Simulation summary

Experiment gives YAl2 (Fd-3m) a formation enthalpy of -0.554 eV per atom (at 298 K, by high-temperature Calvet calorimetry). YAl2 (Fd-3m) was studied in vdW-DF3-opt2, where its formation energy equals -0.56 eV per atom.
SnVF4 (C2/c) was studied in r2SCAN+U+rVV10, where its formation energy equals -2.69 eV per atom.